r²SCAN and HSE06 gives melilite-type Ba2CuGe2O7 (remark: signs depend on the cell's orientation) a piezoelectric strain tensor component d14 of 9.0 pC/N and a piezoelectric strain tensor component d36 of -1.2 pC/N.

Experiment gives FePO4 (P3121) a bulk modulus of 24.2 GPa (high-pressure neutron powder diffraction). r²SCAN+U gives trigonal FePO4 a bulk elastic modulus of 26 GPa.

r²SCAN+rVV10 gives orthorhombic Ag3PSe4(010) deposited on orthorhombic Ag2BaSnS4(010) a W_sep of 0.381 J m-2, a shortest nearest-neighbor distance across the interface of 2.61 Å and a dipole-induced potential shift at the interface of -0.0757 eV.

r²SCAN + spin-orbit coupling predicts that Ba3In2As4 (#58) has an energy separation of the spin-split valence bands of 0.00 meV, a valence-band spin-splitting strength α_v of 0.00 eV Å, an energy separation of the spin-split conduction bands of 0.00 meV and a spin-splitting parameter α of the conduction band of 0.00 eV Å.